DFT results

Q: What does HSE06 hybrid DFT give for Hf3Cd3AgF20 (P6_3/m)?
A: The calculated Eg is 2.9 eV.

Q: What does r2SCAN meta-GGA give for Hf8C3N2 (C2/m)?
A: The interband imaginary permittivity ε″ at 3 eV is 11 and the interband imaginary permittivity ε″ at 5 eV is 6.6.

Q: What does r²SCAN, Reuss's bound at 300 K give for Hf8GeSi7 (P-1)?
A: The Reuss bulk modulus KR at 300 K (r2SCAN) is 151.2 GPa.

Q: What does DFT (PBEsol) give for La2TeH4 (R-3m)?
A: The ΔHf is -0.9 eV atom⁻¹.

Task: estimate the r²SCAN+rVV10 with HSE06 band edges result for SiC(110) [F-43m] deposited on BiAlO3(11-20).
Answer: valence band offset of SiC with respect to BiAlO3 1.87 eV

Task: estimate the r2SCAN meta-GGA result for CaLaAgSi3 (Fmmm).
Answer: first-neighbor distance r(Si–Si) 2.35 Å, Ag–Si nearest-neighbor distance 2.45 Å, Ca–Si nearest-neighbor distance 3.20 Å and La–Si nearest-neighbor distance 3.27 Å

Q: What does r²SCAN+D3(BJ) give for Zn2NaKP2 (P4mm)?
A: The average volume per atom is 20 Å^3/atom.

Task: estimate the r2SCAN meta-GGA result for Tb2S3 (Pnma).
Answer: Tb-projected ⟨ωph⟩ 108 cm^-1 and S-projected ⟨ωph⟩ 238 cm^-1

Task: estimate the r²SCAN+U+rVV10 result for MnN2F4 (C2/m).
Answer: hull distance 75 meV/atom and mass per unit volume 2.69 g/cm³

Task: estimate the r2SCAN meta-GGA result for Ru2Ni2La2PbBaO12 (R-3) (remark: the magnetic order is undecided).
Answer: maximum magnetic moment on an individual atom 1.66 Bohr magnetons, saturation magnetization 0.14 T and magnetic energy difference ΔE = E_other − EFM (lowest-energy other order) -8 meV per magnetic atom

Task: estimate the PET-OMat-S (machine-learned potential) result for CuYS2 (P2/m).
Answer: average volume per atom 21 Å^3/atom
Experiment gives CuYS2 (Pnma) a volume of 21.06 Å³/atom (diffraction).

Q: What does r2SCAN meta-GGA give for Au8ZnGe2 (C2/m)?
A: The Au 5d PDOS at EF (states/eV/Au atom) is 0.084, the Zn 3d PDOS at EF (states/eV/Zn atom) is 0.004, the Ge 4s PDOS at EF (states/eV/Ge atom) is 0.096 and the Ge 4p PDOS at EF (states/eV/Ge atom) is 0.42.

Task: estimate the r2SCAN meta-GGA result for Zn4CuLa5 (P4/mmm).
Answer: La 5d PDOS at EF (states/eV/La atom) 1.40, La 4f PDOS at EF (states/eV/La atom) 0.13, Cu 3d PDOS at EF (states/eV/Cu atom) 0.16 and Zn 3d PDOS at EF (states/eV/Zn atom) 0.019

Q: What does r²SCAN+rVV10 give for CrPrCaO4 (Cmc2_1)?
A: The DOS effective mass of electrons mde is 1.10 m₀, the m*_DOS,h is 5.88 m₀, the closest approach in energy of the next band to the lowest conduction band in the vicinity of the CBM is 0.29 eV, the smallest principal value of the conduction-band effective mass tensor is 0.55 m₀, the electron effective mass in the heaviest direction is 4.35 m₀ and the energy separation between the CBM and the opposite-spin conduction band edge is 0.00 eV.

Q: What does r²SCAN with HSE06 band edges give for Sn substituting for Bi in Bi2O6Se (Ccce) (in equilibrium with the phases into which the crystal would decompose) (remark: further charges may be stable)?
A: The formation energy E_f of the defect with charge 0 for a Fermi level at the top of the valence band is 2.90 eV and the formation energy E_f of the defect with charge -1 for a Fermi level at the top of the valence band is 5.10 eV.

Q: What does r2SCAN meta-GGA give for Li4SeO5 (C2/c) (at 600 K)?
A: The third-order force as a percentage of the second-order force for classical thermal displacements is 22, the % of heat-carrying phonon scattering from 4ph processes is 14 and the off-diagonal contribution to lattice thermal conductivity in percent is 20.